Measured properties

As measured, LaInO3 (Pnma, 20 atoms per cell, polycrystal, 95% dense, powder X-ray diffraction) is found to have a unit cell volume of 277 Å³.
As measured, Li3TaO4 (C2/c, 64 atoms per cell, diffraction) is found to have a unit cell volume of 601 Å³.
YbNi5 (D2d, P6/mmm, 6 atoms per cell) was studied experimentally, and its unit cell volume equals 80 Å³.
As measured, Co2ZrAl (Fm-3m, 16 atoms per cell, 298 K) is found to have a unit cell volume of 225 Å³.
As measured, CoFe2O4 (Fd-3m, Z = 8, powder X-ray diffraction) is found to have a unit cell volume of 590 Å³.
TlPd3O4 (cubic, Fm-3m, Z = 8) was studied experimentally, and its unit cell volume equals 879 Å³.
RhAs (Pnma, Z = 4) was studied experimentally, and its unit cell volume equals 123 Å³.
As measured, Tl2HgSnSe4 (I-42m, Z = 2) is found to have a unit cell volume of 445 Å³.
CuH6C2O7 (Pcca, 64 atoms per cell, 294 K, diffraction) was studied experimentally, and its unit cell volume equals 676 Å³.
As measured, Pr2Fe17 (R-3m, hexagonal axes, Z = 3, diffraction) is found to have a unit cell volume of 795 Å³.
H4C5N4O2 (P-1, Z = 2, 100 K, diffraction) was studied experimentally, and its unit cell volume equals 287 Å³.
MgGaAu (P-62m, 9 atoms per cell, 296 K, diffraction) was studied experimentally, and its unit cell volume equals 159 Å³.